First-principles data

crystal; space group; functional; remark; E_f [eV per atom]; experiment
ilmenite-type sodium bismuthate(V); -; SCAN; -; -1.19; -
YRhZn; P-62m; MACE-MPA-0 (machine-learned potential); -; -0.71; -
NaBa15Sn8Te24; P1; HSEsol; -; -1.34; -
LiCrGe2O6; P21/c; revPBE+D3; -; -1.77; -
Cu6Be7; R-3m; DFT-r2SCAN; -; -0.11; -
Ca3PBr3; Pm-3m; DFT-r2SCAN; -; -2.11; -
Sr2InBi5; Cmmm; rVV10; -; -0.43; -
PbCaZnS3; Cmcm; SevenNet-0 (machine-learned potential); -; -1.08; -
Tutton salt Tl2Mg(SeO4)2·6H2O; -; DFT-r2SCAN; -; -1.13; -
Y3MgAl8; R3m; DFT-r2SCAN; -; -0.43; -
HfZrAu2Ge4; P4mm; DFT-r2SCAN; -; -0.37; -
Ti3MgN2; P63/mmc; r2SCAN+D3(BJ); -; -1.38; -
Po3Se2S4; P1; HSE06+D3(BJ); -; -0.07; -
CdP2; I4122; DFT-PBEsol; -; -0.11; -
Ba2HfS2Se2; I4/mmm; WC; doubtful: it includes the strain energy of another functional's geometry; -1.95; -
PdCu2Au; Fm-3m; DFT-r2SCAN; -; -0.13; -
Ba3Zn3N4; P-1; DFT-r2SCAN; -; -0.41; -
Rh3P3I4Cl2; Cm; HSE06+D3(BJ); -; -0.74; -
W2NiCu; P-3; DFT-r2SCAN; -; 0.04; -
Ba3CaSb2O9; P-3m1; DFT-r2SCAN; -; -2.58; -
SnIn6Te10; R-3m; rVV10; -; -0.24; -
MnFeAl2; P4/mmm; DFT-r2SCAN; -; -0.30; -
Ti3Cu4; I4/mmm; AM05; doubtful: it includes the strain energy of another functional's geometry; -0.12; formation enthalpy -68 kJ/mol (calorimetry)
TlIn2NpCl6; C2/m; r2SCAN+rVV10; -; -1.57; -